{"compound": "Y2V2Ge2C", "space_group": "I4/mmm", "method": "DFT-r2SCAN", "mean Y Bader volume [Å³]": 16.3, "mean V Bader volume [Å³]": 10.6, "mean Ge Bader volume [Å³]": 28.5, "mean C Bader volume [Å³]": 12.4}
{"compound": "chalcopyrite ZnGeP2", "space_group": "I-42d", "system": "sheared by +2.25% between the [100] and [001] axes", "method": "DFT-PBEsol", "remark": "without LO-TO splitting", "ω_max(Γ) [1/cm]": 387, "experimental value": "unstrained ZnGeP2 (I-42d): highest zone-centre phonon 399 cm⁻¹ (optical phonon spectroscopy)"}
{"compound": "β-CuB4O7(100) surface", "system": "top layer O, then B, from the bulk band edges", "method": "DFT-r2SCAN", "surface EA [eV]": 7.61}
{"compound": "FePt2", "space_group": "P-62m", "method": "DFT-r2SCAN", "Fe 3d partial density of states at the Fermi level per eV per Fe atom": 0.65, "Pt 5d partial density of states at the Fermi level per eV per Pt atom": 0.35}
{"compound": "ScPt3", "space_group": "P63/mmc", "method": "DFT-r2SCAN", "ρλ product along the least favorable axis [×10⁻¹⁶ Ω m²]": 14.0}
{"compound": "In2Po3", "space_group": "Imm2", "method": "DFT-HSE06", "theoretical bandgap [eV]": 0.00}
{"compound": "amorphous Ge33As17Te50", "method": "r2SCAN+rVV10", "remark": "a learned potential made the glass", "average BEC of As [e]": 0.08, "average BEC of Ge [e]": 2.00, "average BEC of Te [e]": -1.34}
{"compound": "Ba2PdUS5", "space_group": "Cmc21", "method": "r2SCAN+rVV10", "Pd–S nearest-neighbor distance [Å]": 2.33, "U–S nearest-neighbor distance [Å]": 2.60, "Ba–S nearest-neighbor distance [Å]": 3.06}
{"compound": "AcTaO4", "space_group": "Cmc21", "method": "Boltzmann equation in r2SCAN", "fractional contribution of intermode tunnelling to κ_ph at T = 300 K from the phonon Boltzmann equation in r2SCAN [%]": 14.38, "highest-to-lowest directional ratio of lattice thermal conductivity κ_l at 300 K obtained by solving the BTE with r2SCAN force constants": 3.74, "κ_lat along the lowest-conductivity axis (T = 300 K, BTE, r²SCAN) [W/mK]": 1.42, "mean fractional phonon linewidth at T = 300 K from r²SCAN Boltzmann transport calculations [%]": 3.61, "r2SCAN BTE lattice thermal conductivity at 300 K, averaged over x, y and z [W/mK]": 3.09, "r²SCAN κ_l,avg at T = 300 K and grain size d = 20 nm [W/mK]": 2.1}
{"compound": "FeCo(110)/yttrium disilicate (110) stack", "method": "r2SCAN+rVV10", "remark": "this method failed a lab check: work of separation", "interfacial work of separation [J m⁻²]": 1.13}
{"compound": "BaSrCdPBi(100) surface", "space_group": "Cmc21", "system": "d_slab = 9.2 Å", "method": "rMS-RPBEl", "VBM depth below vacuum [eV]": 3.19}
{"compound": "Au2RhIn", "space_group": "P4/mmm", "system": "(212) surface", "method": "DFT-r2SCAN", "vacuum work function [eV]": 4.61}
{"compound": "AsCl5", "space_group": "C2/m", "system": "at 2 GPa", "method": "HSE06+D3", "m_e* [m_e]": 0.49}
{"compound": "Al0.63Si0.22B0.15O1.61 glass", "method": "DFT-r2SCAN", "remark": "a learned potential made the glass", "static k value": 6.401}
{"compound": "CsCl-type ScMg", "method": "DFT-r2SCAN", "Sc 3d orbital occupancy per atom": 2.1, "barycentre of the filled part of the Sc 3d band referenced to the Fermi energy [eV]": -0.89}
{"compound": "OsIr", "space_group": "R-3m", "system": "slab: large", "method": "DFT-r2SCAN", "remark": "+0.04 eV on another face", "DFT-r2SCAN adsorption energy of atomic oxygen [eV]": -0.41}
{"compound": "TiTa2V3C3", "space_group": "P3m1", "method": "optB88-vdW", "electronic density of states near the Fermi level (within about 0.4 eV) [states/eV per atom]": 0.647}
{"compound": "baddeleyite-type HfO2", "system": "Ca–Sc complex (CaHf–ScHf)", "method": "DFT-HSE06", "remark": "the host may rearrange around Ca_Hf–Sc_Hf(0); the host may rearrange around Ca_Hf–Sc_Hf(-1)", "trap level E_t − E_v (0/−) [eV]": 0.92, "trap depth E_c − E_t (0/−) [eV]": 4.77}
{"compound": "C2H6NO4RbS2", "space_group": "P21/c", "method": "r2SCAN+rVV10", "effective mass of electrons at an angle of 10° to the normal of the ab plane [m_e]": 0.55, "effective electron mass at 10° to the a direction [m_e]": 0.58, "conduction-band effective mass along b [m_e]": 0.72}
{"compound": "Ca2RhSnO6", "space_group": "P21/c", "method": "DFT-r2SCAN", "remark": "without LO-TO splitting", "ω_max(Γ) [1/cm]": 703}
{"compound": "Sr2CeO4(010) surface", "space_group": "Pbam", "system": "d_slab = 5.1 Å", "method": "PET-OMat-S (machine-learned potential)", "surface energy [J m⁻²]": 0.81}
{"compound": "SrNbO3", "space_group": "Pnma", "system": "at 600 K", "method": "DFT-r2SCAN", "cutoff frequency for 50% of the phonon heat transport [1/cm]": 157, "cutoff frequency for 90% of the phonon heat transport [1/cm]": 429}
{"compound": "Mg2MnGaN4", "space_group": "Pmn21", "method": "DFT-r2SCAN", "fully spin-polarised energy range at the top of the valence band [eV]": 1.25, "spin splitting between the conduction band edges [eV]": 0.75}
{"compound": "CaCo3Rh3As4", "space_group": "P-6m2", "method": "DFT-r2SCAN", "Ca 3d partial density of states at the Fermi level per eV per Ca atom": 0.15, "Co 3d partial density of states at the Fermi level per eV per Co atom": 0.81, "Rh 4d partial density of states at the Fermi level per eV per Rh atom": 0.41, "As 4s partial density of states at the Fermi level per eV per As atom": 0.022, "As 4p partial density of states at the Fermi level per eV per As atom": 0.25}